Computed values

## PdCd$_2$ (I4/mcm, tetragonal)
rSCAN results
volume: 19.8 Å³ per atom

## Ti$_4$SnS$_6$Se$_4$ (P3m1, trigonal), at 0.5 GPa
rev-vdW-DF2 results
volume: 20.6 Å³ per atom

## Gd$_3$ScCu$_{16}$Ga$_4$ (P$\bar{4}$3m, cubic)
PET-OMat-S (machine-learned potential) results
volume: 14.9 Å³ per atom

## La6C3F2 (C2/m)
r2SCAN meta-GGA results
volume: 21.7 Å³ per atom

## NaInSeTe (R3m, rhombohedral)
vdW-DF-C09 results
volume: 34.8 Å³ per atom

## C$_{24}$H$_{28}$B$_2$CaN$_{16}$O$_2$ (P$\bar{1}$, triclinic)
r2SCAN+rVV10 results
volume: 10.1 Å³ per atom

## Rb5Pu2F12 (C2/m)
r2SCAN meta-GGA results
volume: 19.9 Å³ per atom

## VSiO$_2$ (R$\bar{3}$m, rhombohedral)
LDA+U results
volume: 9.4 Å³ per atom

## Pd$_2$In (Fd$\bar{3}$m, cubic)
TPSS results
volume: 17.6 Å³ per atom

## V$_x$Mn$_{1-x}$B$_2$ (x = 0.25) (P6/mmm, hexagonal), random solid solution
r2SCAN meta-GGA results
volume: 7.9 Å³ per atom

## Hf$_5$TaVC$_3$ (P3m1, trigonal), at 1.5 GPa
PET-OMat-S (machine-learned potential) results
volume: 16.0 Å³ per atom

## Co$_3$B (Pnma, orthorhombic)
r2SCAN meta-GGA results
volume: 9.2 Å³ per atom
lab value: volume 9.54 Å³/atom (diffraction)

## SrMgCu2Ag2 (P-3m1)
HSE12s results
volume: 21.6 Å³ per atom

## KFeCrF$_6$ (C2/c, monoclinic)
r2SCAN+U results
volume: 15.6 Å³ per atom

## MnP$_2$ (Pnnm, orthorhombic)
r2SCAN meta-GGA results
volume: 13.6 Å³ per atom

## Mn$_3$Be$_2$Si$_4$ (C2/c, monoclinic)
r2SCAN meta-GGA results
volume: 10.4 Å³ per atom

## TaW$_4$Mo (P$\bar{3}$m1, trigonal)
r2SCAN meta-GGA results
volume: 16.1 Å³ per atom

## Cs2LiNF6 (Fm-3m), at 3 GPa
DFT (PBEsol) results
volume: 13.9 Å³ per atom

## Ag$_2$BeSnTe$_4$ (I$\bar{4}$2m, tetragonal)
r2SCAN+rVV10 results
volume: 29.9 Å³ per atom

## SiGe7 (P-4m2)
PET-OMat-S (machine-learned potential) results
volume: 23.4 Å³ per atom

## BaLaAgTeSe2 (Cmcm)
r2SCAN+rVV10 results
volume: 31.4 Å³ per atom

## Sn$_2$PtS$_6$ (P$\bar{3}$m1, trigonal)
rev-vdW-DF2 results
volume: 21.4 Å³ per atom

## AgCuZnSnTe$_4$ (I$\bar{4}$, tetragonal)
r2SCAN meta-GGA results
volume: 30.4 Å³ per atom

## Mg3Co3In4 (Im-3m)
r2SCAN meta-GGA results
volume: 19.3 Å³ per atom

## CsKMgSe$_2$ (I$\bar{4}$m2, tetragonal)
r2SCAN+rVV10 results
volume: 34.2 Å³ per atom

## CaTiPb$_2$O$_6$ (P4mm, tetragonal), (001)-plane biaxial strain: -0.75%
r2SCAN meta-GGA results
volume: 14.2 Å³ per atom

## Ba$_2$PtAs$_2$ (C2/m, monoclinic)
r2SCAN+rVV10 results
volume: 28.5 Å³ per atom

## CsSr$_2$PuO$_5$ (Immm, orthorhombic)
r2SCAN meta-GGA results
volume: 18.2 Å³ per atom

## hexagonal-diamond Ge (P6$_3$/mmc, hexagonal)
GFN1-xTB (tight binding) results
volume: 24.3 Å³ per atom
lab value: Ge (Fd-3m): volume 22.64 Å³/atom (298 K, diffraction)

## Ga$_2$AlP$_3$ (P3m1, trigonal), (0001)-plane biaxial strain: -1%
CHGNet 0.3.0 (machine-learned potential) results
volume: 20.7 Å³ per atom

## Mn$_2$SiSe$_4$ olivine
r2SCAN meta-GGA results
volume: 22.9 Å³ per atom

## NiIn2SnO6 (R3)
HSE06 hybrid DFT results
volume: 11.8 Å³ per atom